First-principles data

## LaNi [Cmcm]
DFT (r2SCAN) results
resistivity times mean free path along worst axis: 21.0 ×10⁻¹⁶ Ω m²

## rhombohedral Pu3K3TeS8 [R-3m]
r2SCAN+rVV10 shifted to the HSE06 gap results
calculated onset above band gap: 0.11 eV
direct absorption at 589 nm: 0.00 per μm
efficiency of an ideal solar cell 0.5 μm thick by direct absorption: 17.9 %

## cubic BZO [Pm-3m], pH: 7
a Pourbaix diagram (r2SCAN, with tabulated energies of ions and oxides) results
driving force to decompose in water at pH 7 and 1.23 V: 0.23 eV per atom
share of its atoms other than O and H that dissolve or leave as gas at pH 7 and 1.23 V: 50 %
volume of the solids with oxygen that it turns into at pH 7 and 1.23 V, over its own: 0.5

## rhombohedral AlGa2B2Sb5 [R3m]
PET-OMat-S (machine-learned potential) results
volume: 25.1 Å³ per atom

## monoclinic Sn2AlNb5 [C2/c]
DFT (r2SCAN) results
remark: doubtful: the cells may differ in a second way, such as a distortion that only some of them made, so their differences needn't come from the stated change
density of states within about 0.4 eV of the Fermi level: 0.586 states/eV per atom

## orthorhombic Sn2SeS [Pmc2_1], temperature: 900, bands: hse06, carriers: electrons, doping: 19
r2SCAN's bands fitted to HSE06's (with spin-orbit coupling) results
band gap of the bands used, in HSE06 with spin-orbit coupling: 0.85 eV

## triclinic C28H26Si2 [P-1]
r2SCAN+rVV10 results
energy above hull: 190 meV/atom
cohesive energy: 5.09 eV/atom
density: 1.20 g/cm³

## monoclinic C12H20O2 [P2_1]
r2SCAN+rVV10 results
nearest neighbours (H–O): 0.99 Å
nearest neighbours (C–H): 1.08 Å
nearest neighbours (C–C): 1.34 Å

## hexagonal InAuHf4N2 [P-6m2]
DFT (r2SCAN) results
volume: 16.3 Å³ per atom

## cubic GaRuV6 [Pm-3]
DFT (r2SCAN) results
interband ε2 (3 eV): 21
interband ε2 (5 eV): 12

## chalcopyrite AlGaAs2
r2SCAN with spin–orbit coupling results
undoped Seebeck coefficient (900 K): -268 μV/K

## trigonal ZnHg2K3F9 [P-3m1]
DFT (r2SCAN) results
nearest neighbours (Zn–F): 2.01 Å
nearest neighbours (Hg–F): 2.26 Å
nearest neighbours (K–F): 3.03 Å

## Tl2MoI2Cl4 [C2/m]
r2SCAN+U+rVV10 results
sizes of spin moments (with spin-orbit coupling, Mo): 1.43 μB

## orthorhombic Ga4PdSr [Cmcm]
DFT (r2SCAN) results
formation energy: -0.49 eV per atom

## monoclinic In4Sb2S9 [P2_1/m]
DFT (r2SCAN) results
density: 4.28 g/cm³
energy above competing phases: 78 meV/atom
cohesive energy: 3.29 eV/atom

## orthorhombic InAsO4 (indium(III) arsenate) [Cmcm]
hybrid DFT (HSE06) results
bulk modulus: 83 GPa